{"formula": "Sn3(PO4)Br3", "sg": "R3, rhombohedral", "xc": "r²SCAN+rVV10", "K0 [GPa]": 18}
{"formula": "NaLuS2", "sg": "C2/m, monoclinic", "xc": "PET-OMAD-S (machine-learned potential)", "K0 [GPa]": 42}
{"formula": "Sn3Si5", "sg": "P-4m2, tetragonal", "xc": "DFT-PBEsol", "K0 [GPa]": 68}
{"formula": "half-Heusler HfNiSi", "xc": "vdW-DF-cx", "K0 [GPa]": 165}
{"formula": "Mo3W", "sg": "Fm-3m", "xc": "PET-OMAD-S (machine-learned potential)", "K0 [GPa]": 269}
{"formula": "TiInN2", "sg": "P4/mmm, tetragonal", "case": "1:1 superlattice", "xc": "DFT-PBEsol", "K0 [GPa]": 216}
{"formula": "KPt3RhO8", "sg": "R-3m", "xc": "DFT-r2SCAN", "K0 [GPa]": 52}
{"formula": "Na2O", "sg": "Fm-3m, cubic", "xc": "DFT-PBE", "K0 [GPa]": 45, "measured": "bulk modulus = 55.6 GPa (synchrotron powder X-ray diffraction in a diamond anvil cell)"}
{"formula": "RuNi3Si4", "sg": "Pm, monoclinic", "xc": "GFN1-xTB (tight binding)", "K0 [GPa]": 106}
{"formula": "YCd2", "sg": "I4/mmm, tetragonal", "xc": "DFT-r2SCAN", "K0 [GPa]": 62}
{"formula": "CoBe3", "sg": "I4/mmm, tetragonal", "xc": "DFT-r2SCAN", "K0 [GPa]": 163}
{"formula": "B1 SrSe", "case": "+0.75% axial strain in the [001] direction", "xc": "DFT-PBEsol", "K0 [GPa]": 44, "measured": "unstrained SrSe (Fm-3m): bulk modulus = 46.7 GPa (298 K, isothermal)"}
{"formula": "B2AsN", "sg": "P-4m2", "xc": "PET-OMAD-S (machine-learned potential)", "K0 [GPa]": 196}
{"formula": "NiCuGa", "sg": "P3m1, trigonal", "xc": "PET-OMat-S (machine-learned potential)", "K0 [GPa]": 129}
{"formula": "RuCuAl2", "sg": "P4/mmm, tetragonal", "xc": "PET-OMat-S (machine-learned potential)", "K0 [GPa]": 154}
{"formula": "MnO2", "sg": "Pa-3, cubic", "xc": "r²SCAN+U", "K0 [GPa]": 259, "measured": "MnO2 (pyrolusite, P42/mnm): bulk modulus = 260 GPa (isothermal)"}
{"formula": "WV2MoO10", "sg": "P-4, tetragonal", "xc": "SevenNet-l3i5+D3(BJ) (machine-learned potential)", "remark": "doubtful: it relaxed to a cell whose proportions differ from the given one's by over 8%", "K0 [GPa]": 29}
{"formula": "BeHgZnTe3", "sg": "P3m1, trigonal", "xc": "PET-OMAD-S (machine-learned potential)", "K0 [GPa]": 47}
{"formula": "wurtzite GaN", "sg": "P63mc", "case": "at 6 GPa", "xc": "DFT-PBEsol", "K0 [GPa]": 216, "measured": "GaN (P63mc) at ambient pressure: bulk modulus = 180 GPa"}
{"formula": "NaInO2", "sg": "R-3m", "xc": "DFT (LDA)", "K0 [GPa]": 110}
{"formula": "PtCuAl3", "sg": "P3m1", "xc": "EAM (force field)", "K0 [GPa]": 87}
{"formula": "RaPr2W2O10", "sg": "Ccce, orthorhombic", "xc": "DFT-r2SCAN", "K0 [GPa]": 88}
{"formula": "YGaN2", "sg": "P-4m2", "xc": "PET-OMAD-S (machine-learned potential)", "K0 [GPa]": 136}
{"formula": "rock-salt BaO", "xc": "PET-OMAD-S (machine-learned potential)", "K0 [GPa]": 73, "measured": "bulk modulus = 74.06 GPa (298 K, isothermal)"}
{"formula": "CaH2", "sg": "Fm-3m, cubic", "xc": "PET-OMAD-S (machine-learned potential)", "K0 [GPa]": 46}
{"formula": "Cd2ZnS3", "sg": "I-4m2", "xc": "DFT-PBEsol", "K0 [GPa]": 67}
{"formula": "ZB GaAs", "case": "-2.4% axial strain in the [110] direction", "xc": "DFT-PBEsol", "K0 [GPa]": 74, "measured": "unstrained GaAs (zincblende, F-43m): bulk modulus = 75.5 GPa (300 K)"}
{"formula": "half-Heusler LuNiSb", "xc": "PET-OMAD-S (machine-learned potential)", "K0 [GPa]": 107}
{"formula": "NaPdPtZn3", "sg": "C2221", "xc": "DFT-r2SCAN", "K0 [GPa]": 65}
{"formula": "rock-salt MgSe", "case": "P = 3 GPa", "xc": "DFT-PBEsol", "K0 [GPa]": 77, "measured": "MgSe (Fm-3m): bulk modulus = 62.8 GPa (powder, energy-dispersive X-ray diffraction under pressure)"}
{"formula": "V3GeC", "sg": "Cmcm, orthorhombic", "xc": "DFT-r2SCAN", "K0 [GPa]": 212}
{"formula": "Ga2InAs2Sb", "sg": "I-4m2", "xc": "MACE-MPA-0 (machine-learned potential)", "K0 [GPa]": 51}